Calculated properties

Q: What does r²SCAN give for LiTi4MoAl4 (space group P4/m)?
A: The V/N is 15.9 Å^3/atom.

Q: What does GGA-PBE give for ZrRb₂Te₃ (space group Cmcm, No. 63)?
A: The V/N is 43.6 Å^3/atom.

Q: What does GGA-PBE give for hexagonal lithium phosphide?
A: The V/N is 15.1 Å^3/atom.
In the lab, it shows a volume of 14.63 Å³/atom (167 K, diffraction).

Q: What does r2SCAN+rVV10 give for Cu₂SiSe₃ (space group Cc, No. 9)?
A: The V/N is 20.4 Å^3/atom.

Q: What does r²SCAN give for rock-salt SnAs (space group Fm-3m)?
A: The V/N is 23.8 Å^3/atom.

Task: estimate the optB86b-vdW result for BiTlF₄ (space group Pmc2₁, No. 26).
Answer: V/N 16.8 Å^3/atom

Task: estimate the r²SCAN result for L21 TiRu₂Si.
Answer: V/N 13.2 Å^3/atom

Q: What does CHGNet 0.3.0 (machine-learned potential) give for LaAl4 (space group I4/mmm)?
A: The V/N is 21.2 Å^3/atom.

Task: estimate the r2SCAN+rVV10 result for NaB2O2N (space group Fmm2).
Answer: V/N 10.0 Å^3/atom

Q: What does r²SCAN give for LiAlSiI8 (space group P213)?
A: The V/N is 44.2 Å^3/atom.

Q: What does optB86b-vdW give for NbTaSe (space group P4/nmm, No. 129)?
A: The V/N is 18.7 Å^3/atom.

Task: estimate the r²SCAN result for WC-type niobium nitride (-1% uniaxial strain along [0001]).
Answer: V/N 10.8 Å^3/atom
In experiments on unstrained NbN (P-6m2), the volume is 10.44 Å³/atom (diffraction).

Task: estimate the r²SCAN result for CdLaKO₃ (space group R3m, No. 160).
Answer: V/N 17.8 Å^3/atom

Q: What does r²SCAN give for Hf2TiSi3 (space group P-3m1)?
A: The V/N is 18.2 Å^3/atom.

Task: estimate the r2SCAN+rVV10 result for CdI2-type cobalt dioxide.
Answer: V/N 9.6 Å^3/atom
Experimentally, CoO2 (Cm) has a volume of 10.12 Å³/atom (diffraction).

Q: What does r²SCAN give for lithium hexafluorozirconate (space group Fddd, No. 70)?
A: The V/N is 12.6 Å^3/atom.
Measurements on Li2ZrF6 (P-31m) find a volume of 11.09 Å³/atom (diffraction).